1. Hg2UO4 (R-3m): r²SCAN+rVV10 modulus of elasticity in shear 12.2 GPa, elastic modulus 35.2 GPa
2. rock-salt SnTe: DFT-PBE isotropic shear modulus μ (Hill approximation) 27.58 GPa, Hill Young's modulus EH 67.56 GPa, elastic constant C11 116.5 GPa, elastic constant C12 3.14 GPa, elastic constant C44 16.25 GPa, VRH Poisson's ratio 0.225 [observed: shear modulus = 20.8 GPa (isotropic average of measured elastic constants), Young's modulus = 51.2 GPa (ultrasonic pulse echo), C11 = 109.3 GPa (298 K), C12 = 2.1 GPa (cubic, 293 K), C44 = 11.72 GPa (298 K), Poisson's ratio = 0.3 (ultrasonic pulse echo)]